DFT results

SnZnPAs (R3m)
functional: AM05
V/N: 23.8 Å³ per atom

Ag2CdAlTe4 (C2)
functional: GGA-PBEsol
V/N: 30.9 Å³ per atom

arsenic (R3̄m)
functional: r²SCAN
V/N: 28.4 Å³ per atom
observed: As (Cmce): volume = 22.13 Å³/atom (diffraction)

Ni₂PtGe₃ (P4/mmm)
functional: GGA-PBEsol
V/N: 13.6 Å³ per atom

GaCd₂NaO₄ (I4̄2m)
functional: vdW-DF3-opt1
V/N: 14.4 Å³ per atom

Co₅La₂B₄ (C2/m)
functional: r²SCAN
V/N: 12.6 Å³ per atom

Mo4RhPt3 (Amm2)
functional: r2SCAN+SOC
V/N: 14.9 Å³ per atom

BeCaTe₂ (I4̄2d)
functional: r²SCAN
V/N: 28.9 Å³ per atom